{"formula": "4H-Cu", "xc": "DFT (r2SCAN)", "Drude plasma energy [eV]": 8.9, "square root of the mean-square Fermi velocity [×10⁶ m/s]": 1.08, "density of states at the Fermi level for both spins [per eV per atom]": 0.30, "EPC constant λ": 0.14, "transport electron-phonon coupling constant": 0.14, "phonon energy at which the cumulative transport electron-phonon coupling reaches half its total [meV]": 18, "observed": "Cu (Fm-3m): plasma energy 9.3 eV (bulk, Drude parameter), electron–phonon coupling constant 0.13 (tunnelling)"}
{"formula": "Sr4Cu2Al3", "sg": "C2/m, No. 12", "xc": "DFT (r2SCAN)", "ħω_p (intraband, unscreened) [eV]": 2.95, "minimum unscreened plasma energy over polarizations [eV]": 2.27, "position of the lowest plasmon resonance [eV]": 10.47, "plasmonic figure of merit −ε′/ε″ at 633 nm": 0.63, "solar absorptance αs (opaque) [%]": 40, "visible light transmission (VLT) through a 10 nm film [%]": 40}
{"formula": "YAgZn4", "sg": "F-43m, No. 216", "xc": "DFT (r2SCAN)", "reflectance at a wavelength of 450 nm [%]": 58, "reflectance at a wavelength of 550 nm [%]": 69, "reflectance at a wavelength of 633 nm [%]": 68, "reflectance at a wavelength of 650 nm [%]": 69}
{"formula": "Tl2Ni(CN)4", "sg": "P21/c, No. 14", "xc": "DFT (r2SCAN)", "elastic stiffness constant C44 [GPa]": 5.4, "elastic stiffness constant C55 [GPa]": 10.2, "elastic stiffness constant C66 [GPa]": 5.2, "elastic stiffness constant C15 [GPa]": -6.6, "elastic stiffness constant C25 [GPa]": 1.2, "elastic stiffness constant C35 [GPa]": -5.4}
{"formula": "LaCu9Zn2", "sg": "I41/amd", "xc": "DFT (r2SCAN)", "interband part of Im ε(ω) at a photon energy of 0.5 eV": 168, "interband part of Im ε(ω) at a photon energy of 0.75 eV": 83, "interband part of Im ε(ω) at a photon energy of 1 eV": 49, "interband part of Im ε(ω) at a photon energy of 1.25 eV": 29, "interband part of Im ε(ω) at a photon energy of 1.5 eV": 17, "interband part of Im ε(ω) at a photon energy of 2 eV": 8.4}
{"formula": "BaGd2Sc2O7", "sg": "P42/mnm, No. 136", "xc": "r2SCAN shifted to the HSE06 gap", "long-wavelength refractive index": 2.01, "high-frequency relative permittivity": 4.05, "n(589 nm)": 2.05, "birefringence in the long-wavelength limit": 0.000, "birefringence value (Δn) at λ = 589 nm": 0.000, "Abbe no.": 41}
{"formula": "orthorhombic BeSiN2", "sg": "Pna21, No. 33", "case": "N self-interstitial", "xc": "r2SCAN with HSE06 band edges", "no. of unpaired electrons for defect charge +2": 1, "no. of unpaired electrons for defect charge +1": 2, "no. of unpaired electrons for defect charge 0": 1, "no. of unpaired electrons for defect charge -1": 0.00, "no. of unpaired electrons for defect charge -3": 0.00}
{"formula": "K2AuVSe4", "sg": "Fddd, No. 70", "xc": "r2SCAN+rVV10", "V NQCC (absolute value) [MHz]": 1.33, "highest nuclear quadrupole resonance frequency of vanadium [MHz]": 0.274, "EFG Vzz (Se) [×10²¹ V/m²]": 15.4, "asymmetry parameter η of the Se EFG tensor": 0.78}
{"formula": "ZrV2Al5", "sg": "I4/mmm, No. 139", "xc": "DFT (r2SCAN)", "plasma energy [eV]": 3.00, "square root of the mean-square Fermi velocity [×10⁵ m/s]": 2.96, "ρλ [×10⁻¹⁶ Ω m²]": 18.6, "minimum unscreened plasma frequency [eV]": 2.19, "largest principal value of ωp [eV]": 3.33, "electrical resistivity times electron mean free path (ρ·λ) for transport along the best axis [×10⁻¹⁶ Ω m²]": 15.4}
{"formula": "CaGeO2(OH)2", "sg": "Cc, No. 9", "xc": "DFT (r2SCAN)", "c-axis hole effective mass [m_0]": 1.2, "effective hole mass mh along the reciprocal axis a* [m_0]": 16}
{"formula": "Ca-terminated orthorhombic perovskite-type CaZrO3(010) with a TiN(001) overlayer", "xc": "r2SCAN+rVV10", "interfacial spacing d [Å]": 2.28}
{"formula": "MgCuGa", "sg": "Pnma, No. 62", "xc": "DFT (r2SCAN)", "Cu 3d contribution to N(EF) in states per eV per Cu atom": 0.080, "Ga 4s contribution to N(EF) in states per eV per Ga atom": 0.053, "Ga 4p contribution to N(EF) in states per eV per Ga atom": 0.48}
{"formula": "NdHg(110) [Pm-3m] deposited on AlSb(110) [F-43m]", "xc": "r2SCAN+rVV10 with HSE06 band edges", "remark": "this method failed a lab check: a barrier's change between two metals on one substrate; 4f levels left out", "φBn [eV]": 0.73, "φBp [eV]": 0.82}
{"formula": "scheelite-type SrMoO4", "sg": "I41/a", "xc": "r2SCAN0", "mean atomic volume [A^3/atom]": 14.4, "observed": "volume 14.59 Å³/atom (diffraction)"}
{"formula": "HfTi4W3", "sg": "R-3m, No. 166", "xc": "DFT (r2SCAN)", "remark": "the magnetic order is undecided", "maximum magnetic moment on an individual atom [μB]": 0.27, "net magnetization [T]": 0.10, "unsigned degree of spin polarisation at EF [%]": 2, "FM stabilisation energy against the most favourable competing order [meV per magnetic atom]": 0.1}
{"formula": "Si", "case": "substitutional B complexed with substitutional Te", "xc": "hybrid DFT (HSE06)", "defect magnetic moment μ in the q = +1 state [μB]": 0, "defect magnetic moment μ in the q = 0 state [μB]": 1}
{"formula": "PtPd2", "sg": "P-3m1, No. 164", "case": "+3% biaxial strain in (0001), no Poisson relaxation", "xc": "SevenNet-0 (machine-learned potential)", "lowest optical phonon frequency at Γ (imaginary shown as negative) [cm^-1]": 56.20}
{"formula": "MgMn2RuC", "sg": "P4/mmm", "xc": "DFT (r2SCAN)", "λ_dip (reflectance) [nm]": 480, "reflectance at the local minimum of the reflection spectrum [%]": 45}
{"formula": "GaVO4", "sg": "C2/m, No. 12", "case": "vanadium-on-Ga antisite", "xc": "hybrid DFT (HSE06)", "remark": "further charges may be stable", "E(2+/0) - E_VBM [eV]": 2.10, "E_CBM - E(2+/0) [eV]": 1.61, "E(0/1−) - E_VBM [eV]": 2.89, "E_CBM - E(0/1−) [eV]": 0.82}
{"formula": "Cs2Sc2ZrSe6", "sg": "C2/m, No. 12", "xc": "r2SCAN+rVV10", "average QTAIM charge of Cs [e]": 0.80, "average QTAIM charge of Sc [e]": 1.81, "average QTAIM charge of Zr [e]": 2.09, "average QTAIM charge of Se [e]": -1.22}
{"formula": "ThAu2Al2", "sg": "P4/nmm", "xc": "PBEsol + spin-orbit coupling", "EPC constant λ": 0.37, "relative contribution of the three lowest phonon branches to λ [%]": 24, "critical temperature for superconductivity [K]": 0.12, "Tc^aniso [K]": 0.14, "critical temperature Tc estimated with McMillan's equation [K]": 0.13, "Allen-Dynes superconducting critical temperature [K]": 0.13}
{"formula": "amorphous tin aluminum oxide (Al/(Sn+Al) = 0.22)", "xc": "r2SCAN+rVV10", "remark": "a learned potential made the glass", "average Al Born effective charge Z* [e]": 2.96, "average O Born effective charge Z* [e]": -2.03, "average Sn Born effective charge Z* [e]": 4.09}
{"formula": "KZnPd2F8", "sg": "P-1, No. 2", "xc": "r2SCAN shifted to the HSE06 gap", "long-wavelength refractive index": 2.51, "high-frequency relative permittivity": 6.30, "n(589 nm)": 1.57, "birefringence in the long-wavelength limit": 1.671, "birefringence value (Δn) at λ = 589 nm": 0.837, "optical absorption edge at 1 μm⁻¹ (direct transitions only) [eV]": 0.65}
{"formula": "Cu2MgSiTe3S", "sg": "Cm, No. 8", "xc": "r2SCAN and r2SCAN+rVV10", "remark": "signs depend on the cell's orientation", "42 component of the linear electro-optic tensor r [pm/V]": -4.15, "23 component of the linear electro-optic tensor r [pm/V]": -3.67, "51 component of the linear electro-optic tensor r [pm/V]": 2.08, "13 component of the linear electro-optic tensor r [pm/V]": 1.91, "33 component of the linear electro-optic tensor r [pm/V]": -1.65, "53 component of the linear electro-optic tensor r [pm/V]": 1.22}